DFT results

At the DFT (r2SCAN) level, Li3NpSn2Se6 (C2/m) shows a mean atomic volume of 23.6 Å³ per atom.
At the MACE-MPA-0 (machine-learned potential) level, Ga2Ag3Ca (Cmmm, no. 65) (under biaxial strain of -1% in the (001) plane) shows a mean atomic volume of 20.0 Å³ per atom.
At the DFT (r2SCAN) level, AlNb2Sc (P4/mmm, no. 123) shows a mean atomic volume of 18.4 Å³ per atom.
According to DFT (r2SCAN), Ir4Zr3HfCa2 (C222, no. 21) has a mean atomic volume of 22.3 Å³ per atom.
According to hybrid DFT (HSE06), PtTi2 (I4/mmm, no. 139) has a mean atomic volume of 15.7 Å³ per atom.
According to DFT (r2SCAN), Pd3NiHf2 (P4mm, no. 99) has a mean atomic volume of 16.1 Å³ per atom.
At the DFT (r2SCAN) level, Li3Tl (Fm-3m) (at 1.5 GPa) shows a mean atomic volume of 17.3 Å³ per atom. Experiment gives Li3Tl (Fm-3m) at ambient pressure a volume of 18.55 Å³/atom (diffraction).
At the hybrid DFT (HSE06) level, MoBaSe4 (I4_1/a, no. 88) shows a mean atomic volume of 32.5 Å³ per atom.